Simulation summary

strontium uranium vanadium oxide (Sr$_{2}$UVO$_{6}$) [No. 14]; r2SCAN+U; atomic volume: 13.8 Å3/atom
LaH$_{2}$Br [No. 166], at 3 GPa; HSE06+D3; atomic volume: 17.2 Å3/atom
BNH$_{5}$Br [No. 36]; r2SCAN+rVV10; atomic volume: 10.6 Å3/atom
MoPt6Cu [P4/mmm]; r2SCAN meta-GGA; atomic volume: 14.8 Å3/atom
ZnInGaSe$_{2}$S$_{2}$ [No. 5]; r2SCAN meta-GGA; atomic volume: 24.4 Å3/atom
MgBeGe2P4 [I-4], -3.6% biaxial strain in the (001) plane; r2SCANh; atomic volume: 18.8 Å3/atom
palladium(IV) oxide [No. 186]; r2SCAN+rVV10; atomic volume: 11.2 Å3/atom
thallium cadmium oxide (TlCd$_{3}$O$_{4}$) [No. 31]; r2SCAN meta-GGA; atomic volume: 16.9 Å3/atom
potassium lithium uranium telluride (K$_{2}$LiUTe$_{4}$) [No. 10]; r2SCAN+rVV10; atomic volume: 34.1 Å3/atom
Y-In compound YIn$_{5}$ [No. 65]; r2SCAN meta-GGA; atomic volume: 25.2 Å3/atom
GeSi3 [P-6m2]; GFN1-xTB (tight binding); atomic volume: 22.6 Å3/atom
Zr-In compound Zr$_{3}$In [No. 223]; r2SCAN meta-GGA; atomic volume: 22.5 Å3/atom; vs experiment: Zr3In (Pm-3m): volume = 22.18 Å³/atom (diffraction)
AlInSi2O7 [C2]; DFT-LDA; atomic volume: 10.5 Å3/atom
C$_{9}$H$_{8}$N$_{2}$O [No. 4]; r2SCAN+rVV10; atomic volume: 8.7 Å3/atom; vs experiment: volume = 9.17 Å³/atom (130 K, diffraction)
ZnGaON [No. 156]; HSEsol; atomic volume: 11.3 Å3/atom
ordered Mg$_{2.5}$Cd$_{0.5}$Pt$_{2}$Au [No. 139]; DFT-LDA; atomic volume: 15.8 Å3/atom
Ag2F3 [C2/c]; r2SCAN meta-GGA; atomic volume: 14.6 Å3/atom
La2NiO4 [I4/mmm], +4.5% uniaxial strain along [001]; SevenNet-l3i5 (machine-learned potential) (remark: not the ground state); atomic volume: 13.9 Å3/atom; vs experiment: unstrained La2NiO4 (I4/mmm): volume = 13.52 Å³/atom (diffraction)
lithium strontium arsenide (LiSrAs) [No. 194]; r2SCAN+rVV10; atomic volume: 23.5 Å3/atom; vs experiment: LiSrAs (Pnma): volume = 23.13 Å³/atom (295 K, diffraction)
barium samarium selenide (BaSm$_{2}$Se$_{4}$) [No. 62]; r2SCAN+rVV10; atomic volume: 29.8 Å3/atom
TiTaIrPtGe2 [#25]; HSE06 hybrid DFT; atomic volume: 17.6 Å3/atom
L12 Pt$_{3}$Al, +0.8% biaxial strain in the (110) plane; LAK; atomic volume: 15.3 Å3/atom
C$_{20}$H$_{14}$N$_{2}$S$_{6}$ [No. 14]; r2SCAN+D3(BJ)-ATM; atomic volume: 11.7 Å3/atom; vs experiment: volume = 12.11 Å³/atom (271 K, diffraction)
double perovskite Ba$_{2}$YReO$_{6}$; r2SCAN meta-GGA; atomic volume: 14.7 Å3/atom; vs experiment: Ba2YReO6 (P21/c): volume = 14.68 Å³/atom (diffraction)